First-principles data

PET-OMat-S (machine-learned potential) run on Al2RuNb (space group No. 119) finished: minimum optical phonon frequency ω_min at the Γ point (imaginary modes negative) = 125.1 cm-1
GGA-PBE run on alpha-Sn, -2% strain applied along the [111] axis (remark: without LO-TO splitting) finished: highest optical phonon frequency at Γ = 181 cm-1 [experiment: Sn (diamond cubic (alpha-Sn), Fd-3m): highest zone-centre phonon = 198 cm⁻¹ (film, 300 K, Raman spectroscopy)]